Simulation summary

At the DFT-r2SCAN level, Gd3Mg2AlSi2O12 [#142] shows a bulk modulus of 164 GPa.

According to DFT-PBEsol, rocksalt YSe has a bulk modulus of 87 GPa. Experiment gives it a bulk modulus of 82 GPa (powder, high-pressure energy-dispersive XRD).